With hybrid DFT (HSE06), we obtain for AlGePo (R-3m) a calculated band gap of 0.75 eV.
Calculations on GeH4 (C2/c) with rev-vdW-DF2 yield a calculated band gap of 1.57 eV.
With hybrid DFT (HSE06), we obtain for PmSI (R-3m) (remark: 4f levels left out) a calculated band gap of 3.28 eV.
With LC-ωPBE, we obtain for HfSn2PtS8 (C2/m) a calculated band gap of 5.99 eV.
Calculations on K3RuO3 (Cmcm) with hybrid DFT (HSE06) yield a calculated band gap of 2.48 eV.
Calculations on BiSb3Te6 (R3m) with optB88-vdW yield a calculated band gap of 0.20 eV. When BiSb3Te6 (alloy, R-3m) is measured, the band gap is 0.17 eV (FTIR absorption edge).
With hybrid DFT (HSE06), we obtain for Hf3ZrPd4Ge4 (Cm) a calculated band gap of 0.00 eV.
Calculations on D019 NbCo3 with DFT (r2SCAN) yield a calculated band gap of 0.00 eV.
Calculations on Bi6ZnO8(SO4)2 (C2) with hybrid DFT (HSE06) yield a calculated band gap of 4.23 eV.
Calculations on Na2SrPbI6 (R3) with DSH yield a calculated band gap of 5.20 eV.
With hybrid DFT (HSE06), we obtain for a random alloy of Y0.5Sc1.5O3 (Ia-3) a calculated band gap of 5.75 eV.
With DFT (r2SCAN), we obtain for TiCr2 (Fd-3m) (P = 12 GPa) a calculated band gap of 0.00 eV.
Calculations on Ca3PdAu2Sn3 (P-62m) with DFT (r2SCAN) yield a calculated band gap of 0.00 eV.
Calculations on Na2Mg2SbP (P4mm) with hybrid DFT (HSE06) yield a calculated band gap of 1.44 eV.
With hybrid DFT (HSE06), we obtain for K3AgS2 (R-3c) a calculated band gap of 3.39 eV.
With DFT (r2SCAN), we obtain for MgCuAg2 (Fm-3m) a calculated band gap of 0.00 eV.
Calculations on H (hydrogen) (P6_3/mmc) (P = 1 GPa) with HSE06+D3 (remark: doubtful: two programs disagree under rVV10) yield a calculated band gap of 9.13 eV. As measured, H2 (solid, P63/mmc) at ambient pressure has a band gap of 15.0 eV (solid molecular hydrogen).
Calculations on BaScAs(101) (P4/nmm) (t_film = 7.9 Å) with DFT (r2SCAN) yield a calculated band gap of 0.00 eV.
Calculations on Cd2TeO5 (C2/c) with DFT (r2SCAN) yield a calculated band gap of 1.20 eV.
With r2SCAN+rVV10, we obtain for SrPbF6 (strontium hexafluoroplumbate) (R-3) ([1-100]–[11-20] shear strain: +6.75%) a calculated band gap of 4.54 eV.
Calculations on Li7Co3Mn2O12 (C2/m) with r2SCAN+U yield a calculated band gap of 2.35 eV.
With hybrid DFT (HSE06), we obtain for UPCl10 (P-1) a calculated band gap of 3.77 eV.
With DFT (r2SCAN), we obtain for FrKI2 (R-3m) (-1.5% biaxial strain in the (0001) plane) a calculated band gap of 4.19 eV.
Calculations on Cs2Yb2BiAs (P4mm) with hybrid DFT (HSE06) yield a calculated band gap of 1.44 eV.
Calculations on Li2UF5 (Pmmn) with hybrid DFT (HSE06) yield a calculated band gap of 2.81 eV.
With hybrid DFT (HSE06), we obtain for the (10-11) surface of MgPd3Au3 (P63/m) (7.6 Å film) a calculated band gap of 0.00 eV.
With hybrid DFT (HSE06), we obtain for chalcopyrite cadmium germanium arsenide (+3% axial strain along [110] at fixed cross-section) a calculated band gap of 0.30 eV. Experimentally, unstrained CdGeAs2 (I-42d) has a band gap of 0.53 eV.
With hybrid DFT (HSE06), we obtain for MoWGe4 (Cmmm) (at 12 GPa) a calculated band gap of 0.00 eV.
With DFT (PBEsol), we obtain for CaBi2O6 (P-31m) (remark: doubtful: two programs disagree under PBEsol) a calculated band gap of 1.07 eV.
Calculations on Hf4Pd5In (P4/mmm) with r2SCAN-L yield a calculated band gap of 0.00 eV.
Calculations on C12H22N4O2 (Fdd2) with hybrid DFT (HSE06) yield a calculated band gap of 4.01 eV.
With DFT (r2SCAN), we obtain for NaLi2Np2O7 (I4/mmm) a calculated band gap of 0.00 eV.